Computed values

Compound; Space group; System; Functional; Remark; Result; experiment
rhombohedral tungsten disulphide; -; at 1.5 GPa; r2SCAN+D3(BJ); -; "lowest ω_opt(Γ) (< 0 if imaginary) 303.4 cm^-1; average lattice thermal conductivity at 300 K 133.6 W/m-K; κph(300 K) perpendicular to the c axis 197.1 W/m-K; c-axis phonon thermal conductivity κph at T = 300 K 6.460 W/m-K; average lattice thermal conductivity of the isotopically pure crystal at 300 K 187.3 W/m-K"; WS2 (P63/mmc) at ambient pressure: thermal conductivity 53 W/(m K) (bilayer), thermal conductivity 124 W/(m K) (in the basal plane, 295 K), thermal conductivity 2.9 W/(m K) (along c, 295 K, frequency-domain thermoreflectance)
antifluorite magnesium silicide; -; -2% biaxial strain in the (111) plane; SevenNet-0+D3(BJ) (machine-learned potential); -; lowest ω_opt(Γ) (< 0 if imaginary) 230.4 cm^-1; -
cubic Sn2Cu; Fm-3m; on the lattice of IrSn2; HSE06 hybrid DFT; -; lowest ω_opt(Γ) (< 0 if imaginary) 123.0 cm^-1; -
rhombohedral InAg2NaCl6; R3; -; PET-OMat-S (machine-learned potential); -; lowest ω_opt(Γ) (< 0 if imaginary) 30.22 cm^-1; -
V5Pb; Cmmm; -; MACE-MPA-0 (machine-learned potential); -; lowest ω_opt(Γ) (< 0 if imaginary) 80.49 cm^-1; -
tetragonal AuPdSrSi2; I-4m2; -; DFT (PBEsol); -; lowest ω_opt(Γ) (< 0 if imaginary) 69.19 cm^-1; -
monoclinic lead(II) chloride; P21/m; +1% biaxial strain in the (100) plane; HSE06 hybrid DFT; -; lowest ω_opt(Γ) (< 0 if imaginary) 33.15 cm^-1; -
monoclinic scandium niobate; C2/m; -; r2SCAN meta-GGA; -; "lowest ω_opt(Γ) (< 0 if imaginary) 83.61 cm^-1; average lattice thermal conductivity at 300 K 9.320 W/m-K; average lattice thermal conductivity of the isotopically pure crystal at 300 K 9.324 W/m-K"; -
trigonal Hf3SSe2Te3; P3m1; -; r2SCAN+D3(BJ); -; lowest ω_opt(Γ) (< 0 if imaginary) 17.20 cm^-1; -
tetragonal CdFr2H4; I4/mmm; -; DFT (PBEsol); doubtful: two programs disagree under PBEsol; lowest ω_opt(Γ) (< 0 if imaginary) -58.87 cm^-1; -
NbRh2; Cmmm; -; DFT (PBEsol); -; lowest ω_opt(Γ) (< 0 if imaginary) 106.0 cm^-1; -
orthorhombic Be2Cd3Se5; Imm2; -; SG4; -; lowest ω_opt(Γ) (< 0 if imaginary) 29.07 cm^-1; -